{"formula": "alpha-Ca", "xc": "PBE+D3", "longitudinal sound speed [km s⁻¹]": 4.13, "transverse acoustic velocity [km s⁻¹]": 2.18, "T_D [K]": 206, "experiment": "longitudinal speed of sound = 4.39 km/s, transverse speed of sound = 2210 m/s, or 2.21 km/s (α (Cu type, fcc)), Debye temperature = 250 K (calorimetric, heat capacity 1.1-4.2 K)"}
{"formula": "KI", "sg": "Fm-3m", "xc": "r²SCAN+D3", "longitudinal sound speed [km s⁻¹]": 2.69, "transverse acoustic velocity [km s⁻¹]": 1.49, "T_D [K]": 133, "experiment": "longitudinal speed of sound = 2.57 km/s (298 K), transverse speed of sound = 1.375 km/s (rock salt, single crystal, 300 K, Hill average of single-crystal constants, ultrasonic pulse), Debye temperature = 132 K (cubic)"}